Calculated properties

## cubic Laves phase Mo$_{2}$Zr
DFT (PBEsol) results
remark: without LO-TO splitting
highest phonon wavenumber at q = 0 (without LO–TO splitting): 335 cm^-1

## Bi2O2Se [I4/mmm], +2.25% biaxial strain in the (001) plane
r2SCAN meta-GGA results
effective mass of electrons: 0.17 m_0
expt.: unstrained Bi2O2Se (I4/mmm): electron mass 0.37 m_e (along c)

## GaLiTeS [Pna2$_{1}$]
r2SCAN meta-GGA results
calculated E$_{g}$: 2.7 eV

## zinc-blende GaAs [F-43m], -1.2% uniaxial strain along [110]
PET-OMat-S (machine-learned potential) results
elastic strain energy: 1.128 meV atom⁻¹
uniaxial stress (+ tensile, − compressive): -1.252 GPa

## Fe$_{15}$MoO$_{24}$ (iron molybdenum oxide) [P3m1]
r2SCAN+U results
maximum local moment m$_{max}$: 3.94 μB

## ordered Mg$_{0.5}$Zn$_{0.5}$S$_{0.5}$Se$_{0.5}$ [Pmm2], (010) plane strained biaxially by +0.8%
DFT (PBEsol) results
first-shell Se bond distance (max.): 2.549 Å
strain along the (010) plane normal: -0.668 %

## SnSi2 [I-4m2], -1.6% biaxial strain in the (110) plane
GFN1-xTB (tight binding) results
lowest optical phonon frequency at Γ (imaginary shown as negative): 25.91 cm^-1

## Ag$_{5}$Fe$_{3}$Al$_{2}$S$_{10}$ (silver iron aluminum sulfide) [Pm]
r2SCAN+rVV10 results
calculated E$_{g}$: 0.9 eV

## BaAl$_{2}$Si$_{2}$ (barium aluminum silicide) [I4/mmm]
r2SCAN+rVV10 results
magnetic moment per atom: 0.0 μB/atom

## Ti$_{5}$Hf$_{7}$Sb$_{4}$As$_{2}$ [Immm]
r2SCAN meta-GGA results
calculated density: 10.08 g cm⁻³
energy relative to competing phases: 31 meV atom⁻¹
cohesive energy: 5.34 eV per atom
Fermi-level density of states: 0.47 per eV per atom

## Lu$_{2}$SnTe$_{4}$ (lutetium tin telluride) [Fd$\bar{3}$m]
r2SCAN+rVV10 results
remark: without LO-TO splitting
highest phonon wavenumber at q = 0 (without LO–TO splitting): 156 cm^-1

## sodium potassium fluorosilicate [P312]
HSE06 hybrid DFT results
calculated E$_{g}$: 9.3 eV

## Li3Pd4Pb [I4/mmm]
r2SCAN meta-GGA results
mean atomic volume: 15 Å³ per atom

## Ti$_{2}$BiNCl$_{2}$ [P$\bar{3}$m1]
r2SCAN, from the optical spectrum results
free-carrier plasma frequency ω$_{p}$: 5.94 eV

## MgCO$_{6}$S [Imm2]
r2SCAN meta-GGA results
calculated E$_{g}$: 5.8 eV

## GdOF [P63/m]
r2SCAN meta-GGA results
remark: the magnetic order is undecided
magnetic moment per atom: 0.0 μB/atom

## CsPd2F5 [Imma]
a study of an altermagnet's splitting in HSE06 (with r2SCAN+rVV10's k-mesh correction) results
remark: from a coarse k-mesh
average altermagnetic spin splitting (HSE06): 0.041 eV

## Cs$_{3}$CrO$_{4}$ (cesium chromium oxide) [Pnma]
r2SCAN+U results
remark: the magnetic order is undecided
magnetic moment per atom: 0.1 μB/atom

## ordered Si$_{0.5}$Ge$_{0.5}$ [P$\bar{3}$m1], (0001) plane strained biaxially by +1%
GFN1-xTB (tight binding) results
mean atomic volume: 23 Å³ per atom

## Ti$_{3}$NbO$_{8}$ (titanium niobium oxide) [P2/m], (100) plane strained biaxially by -1.5%
DFT (PBE) results
strain along the (100) plane normal: 1.810 %

## CsGeF$_{3}$ [R3m]
DFT (PBE) results
calculated density: 3.82 g cm⁻³
energy relative to competing phases: 32 meV atom⁻¹
cohesive energy: 4.04 eV per atom

## tetraphosphorus triselenide [R3]
r2SCAN+rVV10 results
calculated density: 2.89 g cm⁻³
energy relative to competing phases: 55 meV atom⁻¹
cohesive energy: 3.20 eV per atom

## LaAgO3 [Pnma]
r2SCAN meta-GGA results
calculated direct band gap: 0.74 eV

## NaB2F7 [C2/c]
DFT (PBE) results
mean atomic volume: 15 Å³ per atom

## antifluorite dirubidium sulfide [Fm$\bar{3}$m], (001) plane strained biaxially by +1.6%
PBE0@PBE results
calculated lowest direct bandgap: 4.097 eV

## spinel CoNi$_{2}$O$_{4}$ [Fd$\bar{3}$m]
r2SCAN+U results
mean atomic volume: 10 Å³ per atom

## CaGeN$_{2}$ [P2$_{1}$2$_{1}$2$_{1}$]
r2SCAN meta-GGA results
calculated density: 4.48 g cm⁻³
cohesive energy: 4.69 eV per atom

## Hf$_{2}$Zr$_{3}$S$_{3}$ (hafnium zirconium sulfide) [P$\bar{6}$m2]
PBEsol with the coupling to phonons results
electronic specific heat coefficient γ: 14.47 mJ/(mol K²)

## intermetallic ScPd$_{2}$Be$_{3}$ [P6/mmm]
isotropic Eliashberg theory in PBEsol results
isotropic Eliashberg T$_{c}$: 9.4 K

## intermetallic PdAg$_{3}$Co$_{2}$Sn$_{2}$ [Pm]
PET-OMat-S (machine-learned potential) results
lowest optical phonon frequency at Γ (imaginary shown as negative): 60.51 cm^-1

## orthorhombic magnesium silicon nitride
G0W0 with the Bethe-Salpeter equation (from r2SCAN) results
remark: estimated for the indirect exciton, with the direct one at 6.43 eV
calculated optical energy gap from BSE on top of G0W0: 5.98 eV
expt.: band gap 5.6 eV (X-ray emission and absorption)

## dilithium oxide [Fm$\bar{3}$m]
DFT (PBEsol) results
m$_{h}$* (harmonic average over directions): 1.336 m_0